{"formula": "beryllonite (sodium beryllium phosphate)", "xc": "HSE06+D3", "total (electronic + ionic) dielectric constant": 6.1}
{"formula": "Cu2BeSnS4", "sg": "I-42m", "xc": "r2SCAN meta-GGA", "total (electronic + ionic) dielectric constant": 11.4}
{"formula": "BiHfTaO6", "sg": "P-31c, trigonal", "xc": "r2SCAN meta-GGA", "total (electronic + ionic) dielectric constant": 102.0}
{"formula": "La4Se3SCl4", "sg": "Pm", "case": "-1.2% biaxial strain in the (001) plane", "xc": "r2SCAN meta-GGA", "total (electronic + ionic) dielectric constant": 18.2}
{"formula": "Mg4MnTe5", "sg": "I-4", "xc": "r2SCAN+rVV10 and HSE06", "total (electronic + ionic) dielectric constant": 7.4}
{"formula": "cesium telluride (Cs2Te)", "sg": "Pnma, orthorhombic", "xc": "r2SCAN and r2SCAN+rVV10", "total (electronic + ionic) dielectric constant": 8.8}
{"formula": "Rb3Mo2Br9", "sg": "P63/mmc, hexagonal", "xc": "r2SCAN+U+rVV10 and HSE06", "total (electronic + ionic) dielectric constant": 6.7}
{"formula": "Mg2Si", "sg": "Fm-3m", "xc": "revPBE", "total (electronic + ionic) dielectric constant": 23.5, "experiment": "static permittivity = 20 (300 K, quoted from Madelung's handbook)"}